DFT results

formula; symmetry; system; method; remark; result; experiment
R-3m Bi(0001) on P4/nmm LaOF(101); -; -; r2SCAN+rVV10 with HSE06 band edges; this method failed a lab check: a barrier's change between two metals on one substrate; "electron barrier 3.31 eV; hole barrier 3.09 eV"; -
K2SnO6H6; R-3, rhombohedral; at 300 K; DFT-r2SCAN; -; "frequency below which heat is carried (50%) 52 cm-1; frequency below which heat is carried (90%) 130 cm-1"; -
cubic Pt (111) with a tetragonal NbP (001) overlayer; -; -; r2SCAN+rVV10; -; shortest distance across 2.58 Å; -
TiFeRhGe; F-43m; -; DFT-r2SCAN; -; "unscreened plasma energy of free electrons 2.77 eV; lowest plasmon 18.87 eV; sunlight absorbed by an opaque piece 49 %; daylight through a 10 nm film 23 %; mean interband ε2 from 800 to 2500 nm 27"; -
Ca2ZnSb2; Ibam; -; r2SCAN+rVV10; -; "plasma frequency 0.57 eV; rms Fermi velocity 2.85 ×10⁵ m/s; resistivity times mean free path 436 ×10⁻¹⁶ Ω m²; lowest plasma frequency 0.54 eV; highest plasma frequency 0.64 eV; resistivity times mean free path along best axis 368 ×10⁻¹⁶ Ω m²"; -
IrRuY; Imma, orthorhombic; +3% biaxial strain in the (001) plane; r2SCAN+SOC; -; volume 18.1 Å³ per atom; -
Gd3AcV4O16; C222; -; DFT-r2SCAN; -; "electrons per atom (filled shells, Ac 5f) 0.4; band centre from the valence band top (filled shells, Ac 5f) -1.72 eV; electrons per atom (filled shells, V 3d) 2.9; band centre from the valence band top (filled shells, V 3d) -2.88 eV; electrons per atom (filled shells, O 2p) 4.8; band centre from the valence band top (filled shells, O 2p) -1.83 eV"; -
C8H13Br2NO4; P21; -; r2SCAN+rVV10; -; "field gradient Vzz (N) -3.52 ×10²¹ V/m²; field gradient's asymmetry (N) 0.13; quadrupole coupling size (N) 1.74 MHz; highest NQR line (N) 1.36 MHz"; -
Pt3S8; R-3, rhombohedral; -; GFN1-xTB (tight binding); -; "density of states within about 0.4 eV of the Fermi level 0.450 states/eV per atom; highest zone-centre vibration of the computed cell 557.8 cm⁻¹"; -
YRu2Zn2C; P4/mmm; -; DFT-r2SCAN; -; "states at the Fermi level per eV per atom of its element (Y 4d) 0.58; states at the Fermi level per eV per atom of its element (Ru 4d) 0.57; states at the Fermi level per eV per atom of its element (Zn 3d) 0.015; states at the Fermi level per eV per atom of its element (C 2p) 0.16"; -
CuSO4; P21/m, monoclinic; at 300 K; r2SCAN+rVV10; -; "frequency below which heat is carried (50%) 51 cm-1; frequency below which heat is carried (90%) 184 cm-1"; -
Al12Ga17; I-43m, cubic; -; DFT-r2SCAN; -; density 5.00 g/cm³; -
FeMn4Ge3; P-31m, trigonal; -; DFT-r2SCAN; -; volume 13.9 Å³ per atom; -
Ge0.7Si0.3O2 in contact with ML WSe2; -; -; r2SCAN with hybrid band edges; "a learned potential made the glass; this method failed its lab check"; hole barrier 4.999 eV; -
TiFe7; Im-3m; -; DFT-r2SCAN; -; "density 7.58 g/cm³; energy above competing phases 25 meV/atom; cohesive energy 4.72 eV/atom; states at Fermi level 0.75 per eV per atom"; -
MgZrAl2; P4/mmm; -; DFT-r2SCAN; -; "field gradient Vzz (Mg) 1.38 ×10²¹ V/m²; field gradient's asymmetry (Mg) 0.00; quadrupole coupling size (Mg) 6.66 MHz; highest NQR line (Mg) 2.00 MHz; field gradient Vzz (Zr) -0.62 ×10²¹ V/m²; field gradient's asymmetry (Zr) 0.00"; -
NiCa2S; Cmcm, orthorhombic; (010) surface plane, no spin; DFT-r2SCAN; -; surface energy 0.40 J/m²; -
CoHfGe; Pnma, orthorhombic; -2.4% biaxial strain in the (001) plane; DFT-PBEsol; -; "energy relative to the unstrained cell 14.75 meV/atom; mean in-plane stress, positive in tension -6.765 GPa"; -
BaSbO3; Fm-3m, cubic; -; r2SCANh; -; energy of formation -2.19 eV per atom; -
C8H5N5; P-1, triclinic; -; r2SCAN+rVV10; -; "electron density of states mass 8.6 m_e; effective density of conduction states at 300 K 6.3e+20 per cm³; distance to the next conduction band 0.01 eV; hole mass 7.9 m_e; hole density of states mass 9.1 m_e; effective density of valence states at 300 K 6.9e+20 per cm³"; -
tetragonal CuAl2 (110) on top of orthorhombic RuGa2 (010); -; -; r2SCAN+rVV10 with HSE06 band edges; this method failed a lab check: a barrier's change between two metals on one substrate; "electron barrier 0.766 eV; hole barrier -0.176 eV"; -
tetragonal CuGaS2 (110) with a cubic MgO (100) overlayer; -; -; r2SCAN+rVV10; -; "work of separation 0.438 J/m²; shortest distance across 1.92 Å; interface dipole -1.23 eV"; -
CuNi9Nb2; P4/mmm, tetragonal; -; DFT-r2SCAN; -; site moments (Cu) 0.05 μB; -
Ta4CoSi; P4/mcc; -; DFT-r2SCAN; -; resistivity times mean free path along worst axis 23.1 ×10⁻¹⁶ Ω m²; -
2H-SnS2; P-3m1, trigonal; +2.25% shear strain between [0001] and [11-20]; PET-OMAD-S+D3(BJ) (machine-learned potential); "doubtful: it relaxed to a cell whose proportions differ from the given one's by over 8%; without LO-TO splitting"; top optical phonon 334 cm⁻¹; unstrained SnS2 (P-3m1): highest zone-centre phonon = 339 cm⁻¹ (single crystal, room-temperature far-infrared reflectivity)
Ce2SeF4; R-3m, rhombohedral; -; r2SCAN-L; -; largest spin moment on one atom 0.951 μB; -
CsCuCmS3; Cmcm, orthorhombic; -; DFT-HSE06; -; calculated band gap 0.00 eV; -
Zn3AgRh2; P4/mmm, tetragonal; -; DFT-r2SCAN; -; "width of hyperbolic range 0.00 eV; mean interband ε2 from 800 to 2500 nm 26"; -
MnAg2KCl6; P1, triclinic; -; DFT-HSE06; -; calculated gap of one spin 4.28 eV; -
Cu3NbSe2S2; Cmm2; N on S's site, in the growth that favours it most; r2SCAN with HSE06 band edges; further charges may be stable; "formation energy with Fermi level at valence band top (charge +1) 2.95 eV; formation energy with Fermi level at valence band top (charge -1) 3.62 eV"; -
ErNaO2; C2/c, monoclinic; oxygen-site vacancy (V_{O}), site 8f at 0.21 0.44 0.21; r2SCAN with HSE06 band edges; 4f levels left out; "transition level above valence band (+2/+1) 2.68 eV; transition level below conduction band (+2/+1) 3.19 eV; transition level above valence band (+1/0) 4.14 eV; transition level below conduction band (+1/0) 1.73 eV"; -
C20H26CoF8N4O10; P-1, triclinic; -; DFT-HSE06; -; calculated band gap 4.79 eV; -